DFT results

When CuFO2Sr2 (R-3m, No. 166) is calculated with DFT-r2SCAN, the bulk modulus B_0 is 60 GPa.

Measurements on HfB2 (P6/mmm) find a bulk modulus of 282 GPa (powder, radial X-ray diffraction under pressure). When AlB2-type HfB2 (P6/mmm) is calculated with PET-OMat-S (machine-learned potential), the bulk modulus B_0 is 239 GPa.

In experiments on Ir (fcc, Fm-3m), the bulk modulus is 371 GPa (298 K, annealed). When iridium (Ir) (P-3m1, No. 164) is calculated with DFT-r2SCAN, the bulk modulus B_0 is 379 GPa.

When HfNbO4 (Cmmm, No. 65) is calculated with DFT-r2SCAN, the bulk modulus B_0 is 229 GPa.